First-principles data

| formula | space group | case | functional | remark | result | expt. |
|---|---|---|---|---|---|---|
| CaMg2Ga4 | C2/c | - | r2SCAN | - | interband contribution to ε2 at 0.5 eV 61; interband contribution to ε2 at 0.75 eV 48; interband contribution to ε2 at 1 eV 39; interband contribution to ε2 at 1.25 eV 30; interband contribution to ε2 at 1.5 eV 28; interband contribution to ε2 at 2 eV 23 | - |
| β-MoSi2 | - | B-on-Si substitution (B_Si), in the growth that favours it most | r²SCAN with HSE06 band edges | - | energy of defect formation with the Fermi level at the gap centre 1.03 eV | - |
| Zr2Fe3Co | P6_3/mmc | - | r2SCAN | - | intensity reflection coefficient at 450 nm 54 %; intensity reflection coefficient at 550 nm 60 %; intensity reflection coefficient at 633 nm 60 %; intensity reflection coefficient at 650 nm 61 % | - |
| Sr3MgCu3 | Cmcm | - | r2SCAN | - | interband contribution to ε2 at 3 eV 4.2; interband contribution to ε2 at 5 eV 2.0 | - |
| pyrochlore AgSbO3 | - | - | B3LYP | - | lattice parameter a 10.391 angstrom | a = 10.25 Å |
| SnVMoS6 | P3m1 | at 4 GPa | PBEsol+DMFT | - | largest screened d-shell local moment in the paramagnetic phase 0.661 μ_B; largest instantaneous d-electron local moment 1.879 μ_B; ratio of the quasiparticle effective mass to the band mass 1.528 | - |
| ScMgBi2 | R3m | - | r²SCAN+rVV10 | - | Sc 3d PDOS at EF (states/eV/Sc atom) 0.56; Bi 6s PDOS at EF (states/eV/Bi atom) 0.032; Bi 6p PDOS at EF (states/eV/Bi atom) 0.59 | - |
| Ca8N4Se | F-43m | - | r2SCAN | signs depend on the cell's orientation | ionic Pockels coefficient r41 0.84 pm/V | - |
| VCuAu | P4/nmm | - | r²SCAN+SOC | - | V orbital moment for magnetization along [110] -0.016 μ_B | - |
| Ca5Al2Bi6 | Pbam | - | r²SCAN+rVV10 | - | formation energy from the elements -0.76 eV/atom | - |
| Lu2C3N6 | R32 | +1.5% biaxial strain in the (10-10) plane | PBEsol | without LO-TO splitting | highest optical phonon frequency at Γ 2053 cm-1 | unstrained Lu2C3N6 (R-3c): highest zone-centre phonon = 2080 cm⁻¹ (infrared) |
| ZrRuF8 | P-1 | no spin | r²SCAN+rVV10 | - | crystallographic density Dx 4.38 g/cm^3; cohesive energy of the solid 4.87 eV/atom; total density of states (TDOS) at EF 1.026 per eV per atom | - |
| Cd2AsBr | I-42d | - | PET-OMAD-S (machine-learned potential) | - | formation energy from the elements -0.36 eV/atom | - |
| RbAgCd2 | R3m | - | vdW-DF3-opt2 | - | crystallographic density Dx 5.38 g/cm^3; energy relative to competing phases 23 meV per atom; total density of states (TDOS) at EF 0.43 per eV per atom | - |
| CoSnCl4F2 | P-1 | - | HSEsol | - | effective mass of electrons 0.61 m_e | - |
| Ba0.5Sr0.5Hf0.75Sn0.25O3/Ba0.5Sr0.5HfO3 heterostructure, strained to Ba0.5Sr0.5HfO3 (001) | - | - | a dielectric-dependent hybrid+SOC | this method failed a lab check: barrier for electrons | conduction band offset Ec(second layer) − Ec(first layer) -0.332 eV | - |
| CuBiO4 | I-4 | - | PET-MAD-S 1.6 (machine-learned potential) | doubtful: the cell is unstable against strain in DFT | elastic modulus C11 97.72 GPa; elastic modulus C12 -11.42 GPa; elastic modulus C13 21.91 GPa; elastic modulus C33 50.03 GPa; elastic modulus C44 7.51 GPa | - |
| Fe2Co | Cmmm | - | PBEsol | - | ρ(300 K) 3.2 uOhm cm | - |
| Ag2FeF6 | C2/m | - | r²SCAN+U | - | nearest-neighbour bond length d(Fe–F) 1.90 angstrom; nearest-neighbour bond length d(Ag–F) 2.18 angstrom | - |
| ZrZnGaAl | Pmmm | - | r2SCAN | - | absolute value of the nuclear quadrupole coupling constant of zinc 14.3 MHz; highest ν_NQR(Zn) 4.12 MHz; Vzz at the Ga nucleus 8.39 ×10²¹ V/m²; ηQ(Ga) 0.04; absolute value of the nuclear quadrupole coupling constant of gallium 34.7 MHz; highest ν_NQR(Ga) 17.4 MHz | - |
| Tl2Pt5S6 | P2_1/c | - | r2SCAN | - | elastic constant C44 14.3 GPa; elastic constant C55 19.3 GPa; elastic constant C66 40.1 GPa; elastic constant C15 5.0 GPa; elastic constant C25 6.4 GPa; elastic constant C35 -7.1 GPa | - |
| MgNiP | P-6m2 | - | GAM | - | minimum optical phonon frequency ω_min at the Γ point (imaginary modes negative) 212.0 cm-1 | - |
| SrAg2O2 | I4_1/amd | - | r2SCAN | - | Vzz at the Ag nucleus -20.5 ×10²¹ V/m²; ηQ(Ag) 0.47; Vzz at the Sr nucleus -11.6 ×10²¹ V/m²; ηQ(Sr) 0.00; absolute value of the nuclear quadrupole coupling constant of strontium 85.7 MHz; highest ν_NQR(Sr) 14.3 MHz | - |
| C44H26 | P-1 | - | r²SCAN+rVV10 | - | hull distance 141 meV per atom; cohesive energy of the solid 5.69 eV/atom; crystallographic density Dx 1.43 g/cm^3 | - |
| CsLiVCl6 | P312 | - | r²SCAN+U+rVV10 shifted to the HSE06 gap | - | calculated absorption onset relative to the band gap 0.02 eV; photon energy at which the direct absorption coefficient reaches 10 μm⁻¹ 3.09 eV; optical absorption coefficient for vertical transitions at a wavelength of 589 nm 0.00 per μm; ideal solar cell efficiency η (thickness L = 0.5 μm, direct absorption) 9.5 % | - |
| Y3Co2Pt | P4/mmm | - | r2SCAN | - | calculated VBM–CBM gap 0.00 eV | - |
| PtCoO2 | R-3m | +1.2% biaxial strain in the (0001) plane | vdW-DF-cx | doubtful: the average over energy may be far from the value at the Fermi level itself, and can even change the other way | average DOS within approximately ±0.2 eV of the Fermi level 0.183 states/eV per atom | - |
| Y3Ga2 | I4/mcm | - | r2SCAN | - | hull distance 0.0 meV per atom; cohesive energy of the solid 4.26 eV/atom; crystallographic density Dx 5.35 g/cm^3 | - |
| CdC4N2H4Cl2 | C2/m | N vacancy | r²SCAN+rVV10 with HSE06 band edges | - | ZPL energy for hole capture by the -1 charge state 2.71 eV; Franck–Condon relaxation energy on hole trapping by the -1 charge state 0.60 eV; average phonon energy ⟨ħω⟩ for hole trapping at a defect of charge -1 108 meV; classical barrier for nonradiative hole capture in charge state -1 1.83 eV; emission maximum assuming radiative hole capture by a center of charge -1 2.10 eV | - |
| La6Al2CO | Fm-3m | - | r2SCAN | - | ħω_p 3.23 eV; rms Fermi velocity ⟨v_F²⟩^(1/2) 4.73 ×10⁵ m/s; resistivity–mean free path product (ρλ) 22.6 ×10⁻¹⁶ Ω m² | - |
| C16H32Cl2Ga2N2O2 | P-1 | - | r²SCAN+rVV10 | - | average QTAIM charge of N -1.31 e; average QTAIM charge of H 0.07 e; average QTAIM charge of Ga 1.48 e; average QTAIM charge of C 0.09 e; average QTAIM charge of O -1.27 e; average QTAIM charge of Cl -0.70 e | - |
| CsGaP2 | P2_1/c | - | r2SCAN | - | r2SCAN Boltzmann-transport lattice thermal conductivity κl along the best-conducting direction at 300 K 2.61 W/m-K | - |